Computed values

ZrMo2SiC4 (space group P3m1), (11-20) surface, 5.1 Å film by AM05 => E_vac − EF 3.77 eV
monoclinic Ti4NbIr (space group C2/m, monoclinic) by DFT (r2SCAN) => max. atomic-sphere spin moment ms 0.41 μ_B
orthorhombic Tl2AgBr2Cl (space group Cmc21, orthorhombic) by r²SCAN with spin–orbit coupling => spin splitting of the valence band 7 meV, CB spin splitting 13 meV
rhombohedral Ra2TeS (space group R-3m, rhombohedral) by r²SCAN+rVV10 => Vzz at the Ra nucleus 1.69 ×10²¹ V/m², η of the EFG at Ra 0.00, Vzz at the Te nucleus 3.97 ×10²¹ V/m², η of the EFG at Te 0.00, Vzz at the S nucleus -0.77 ×10²¹ V/m², η of the EFG at S 0.00
orthorhombic HfTi2O (space group Cmmm, orthorhombic) by r²SCAN, harmonic => r²SCAN maximum phonon frequency ω_max 556 cm-1, DFT (r2SCAN) frequency of the lowest-lying period-doubling lattice mode (imaginary taken as negative) 90 cm-1, high-to-low edge ratio of the lowest-lying vibrational band gap at the r2SCAN level (1 if no gap opens) 1.16, harmonic ρc_v(298 K) from r2SCAN 2.44 MJ/(m³·K)
rhombohedral Sr3SnSe3S (space group R3m, rhombohedral) by DD-RSH-CAM with spin-orbit coupling => calculated DD-RSH-CAM Eg(min. direct) − Eg(fundamental) 0.00 eV
leonardsenite (MgAlF5·2H2O) by DFT (r2SCAN) (remark: without LO-TO splitting) => highest-frequency Γ mode without LO–TO splitting 3668 cm-1
rock salt LaTe (space group Fm-3m, cubic) by DFT (r2SCAN) => cell volume per atom 34.2 Å^3/atom; vs experimental value: volume = 33.11 Å³/atom (diffraction)
triclinic Cu6OF11 (space group P1, triclinic) by DFT (r2SCAN) => electron effective mass along a direction 5° from [100] 1.3 mₑ, me* at 5° from the (010) plane normal 6.1 mₑ
K2TiF8 (space group C2/m) by DFT (r2SCAN) => hole effective mass along [010] 7.2 mₑ, effective mass of holes at 8° to the a-axis 7.3 mₑ
chalcopyrite GaAlP2, silicon substitutional on aluminum, growth conditions giving the lowest defect formation energy by r²SCAN with HSE06 band edges => defect formation energy ΔHD,q (q = +1, EF = EV) -1.12 eV, defect formation energy ΔHD,q (q = 0, EF = EV) 1.12 eV, defect formation energy ΔHD,q (q = -1, EF = EV) 3.85 eV
monoclinic MoRhPt4 (space group C2/m, monoclinic) by DFT (r2SCAN) => Vzz at the Mo nucleus 2.89 ×10²¹ V/m², magnitude of e²qQ/h at the Mo site 1.54 MHz, highest Mo NQR frequency 0.459 MHz, Vzz at the Rh nucleus 2.26 ×10²¹ V/m², η of the EFG at Rh 0.66
monoclinic TiBO3 (space group C2/c, monoclinic), (10-1) surface, O-terminated, with TiBO beneath, from the bulk band edges by hybrid DFT (HSE06) => surface electron affinity (EA) 2.99 eV
orthorhombic In6AsSb5 (space group Amm2, orthorhombic), (110) surface, 8.4 Å slab by hybrid DFT (HSE06) => calculated E_gap 0.00 eV
orthorhombic TiMo3 (space group Immm, orthorhombic) by DFT (r2SCAN) => degree of current spin polarization (negative when minority-spin dominated) 0.00 %, smallest unscreened plasma frequency for any polarisation direction 5.16 eV, largest plasma energy ħω_p along any direction 6.66 eV, ρλ product 8.8 10⁻¹⁶ Ω m², resistivity times electron mean free path along the axis where the product is smallest 7.4 10⁻¹⁶ Ω m², ρ × λ (worst-case axis) 11.5 10⁻¹⁶ Ω m²
tetragonal Li2Al7O2N6F (space group I-4m2, tetragonal) by hybrid DFT (HSE06) => calculated E_gap 4.91 eV